Calculated properties

crystal; symmetry; case; theory; volume [Å³/atom]; experimental value
NbTi2Y; P4/mmm; -; r2SCAN; 21.1; -
NiAs-type FeN; -; -; r2SCAN; 8.7; volume = 7.29 Å³/atom (diffraction)
Y2N; R-3m; -; rev-vdW-DF2; 20.6; -
Sc3GaCN; P-3m1; -; r2SCAN; 15.1; -
AuSr2As; Fm-3m; -; vdW-DF3-opt1; 26.6; -
Zr2B2N; P-6m2; -; r2SCAN; 11.0; -
SD-Li2PO2N; -; -; r2SCAN; 9.5; -
Ti6RhZn; Pm-3; -; r2SCAN; 15.9; -
ScAg2NaCl6; R-3; +1% uniaxial strain along [1-100]; PET-OMat-S+D3(BJ) (machine-learned potential); 23.5; -
BaScPd; P4/nmm; -; r2SCAN; 33.0; -
ordered Hf0.5Zr0.5NiCuAl; P-4m2; -; r2SCAN; 14.3; -
CuNiP; P-62m; -; r2SCAN; 11.8; -
Tl3Pu3SnS8; R-3m; -; r2SCAN+rVV10; 27.9; -
Sn2MnCuSe5; Cmc21; -; r2SCAN; 23.4; -
BAl6P2As5; Imm2; -0.5% biaxial strain in the (001) plane; GFN1-xTB (tight binding); 20.1; -
Bi2S3O12; C2/c; -; r2SCAN; 15.1; -